Simulation summary

Mg3Cu2Al in Fd-3m by DFT-r2SCAN => hull distance 0.0 meV per atom, cohesive energy per atom 2.94 eV per atom, Fermi-level density of states 0.24 per eV per atom, γ_bare 3.36 mJ/(mol K²), volumetric mass density 3.80 g/cm^3
Hf3NbAl2 in P-3m1 by DFT-r2SCAN => hull distance 31 meV per atom, cohesive energy per atom 5.78 eV per atom, Fermi-level density of states 0.82 per eV per atom, γ_bare 11.58 mJ/(mol K²), volumetric mass density 9.91 g/cm^3, formation energy per atom including spin-orbit coupling -0.329 eV per atom
La9Bi5O5 in P4/n by r2SCAN+rVV10 => hull distance 0.0 meV per atom, cohesive energy per atom 5.80 eV per atom, Fermi-level density of states 0.35 per eV per atom, γ_bare 15.6 mJ/(mol K²), volumetric mass density 7.56 g/cm^3, formation energy per atom including spin-orbit coupling -2.370 eV per atom
ScZrGe in P4/nmm by DFT-r2SCAN => hull distance 64 meV per atom, cohesive energy per atom 5.28 eV per atom, Fermi-level density of states 0.58 per eV per atom, γ_bare 4.08 mJ/(mol K²), volumetric mass density 5.54 g/cm^3
Sc4Co3In16 in P4/mmm by DFT-r2SCAN => hull distance 55 meV per atom, cohesive energy per atom 3.21 eV per atom, Fermi-level density of states 0.25 per eV per atom, γ_bare 13.3 mJ/(mol K²), volumetric mass density 7.45 g/cm^3
SrNiSn2Ge in I4mm by DFT-r2SCAN => hull distance 21 meV per atom, cohesive energy per atom 3.82 eV per atom, Fermi-level density of states 0.31 per eV per atom, γ_bare 3.60 mJ/(mol K²), volumetric mass density 6.71 g/cm^3, formation energy per atom including spin-orbit coupling -0.446 eV per atom
Mg2Rh3In in P4/mmm by DFT-r2SCAN => hull distance 29 meV per atom, cohesive energy per atom 4.22 eV per atom, Fermi-level density of states 0.39 per eV per atom, γ_bare 5.46 mJ/(mol K²), volumetric mass density 8.52 g/cm^3
ordered CsAlGe0.5Si0.5 in P4mm by DFT-r2SCAN => hull distance 0.0 meV per atom, cohesive energy per atom 3.03 eV per atom, Fermi-level density of states 0.17 per eV per atom, γ_bare 1.17 mJ/(mol K²), volumetric mass density 3.94 g/cm^3
Sr2Cu4SnAs3 in P-4m2 by DFT-r2SCAN => hull distance 35 meV per atom, cohesive energy per atom 3.66 eV per atom, Fermi-level density of states 0.32 per eV per atom, γ_bare 7.6 mJ/(mol K²), volumetric mass density 6.62 g/cm^3, formation energy per atom including spin-orbit coupling -0.558 eV per atom
VFeB in P-62m by DFT-r2SCAN => hull distance 111 meV per atom, cohesive energy per atom 5.68 eV per atom, Fermi-level density of states 0.59 per eV per atom, γ_bare 4.14 mJ/(mol K²), volumetric mass density 6.86 g/cm^3
Co2MnSn in P4/mmm by DFT-r2SCAN => hull distance 89 meV per atom, cohesive energy per atom 4.03 eV per atom, Fermi-level density of states 0.60 per eV per atom, γ_bare 5.64 mJ/(mol K²), volumetric mass density 9.11 g/cm^3, formation energy per atom including spin-orbit coupling -0.042 eV per atom [experiment: Co2MnSn (Fm-3m): formation enthalpy -62.41 kJ/mol (powder, 298 K, high-temperature direct synthesis calorimetry)]
Ti3Nb3Bi2 in R32 by DFT-r2SCAN => hull distance 54 meV per atom, cohesive energy per atom 4.85 eV per atom, Fermi-level density of states 1.04 per eV per atom, γ_bare 19.60 mJ/(mol K²), volumetric mass density 9.24 g/cm^3, formation energy per atom including spin-orbit coupling -0.073 eV per atom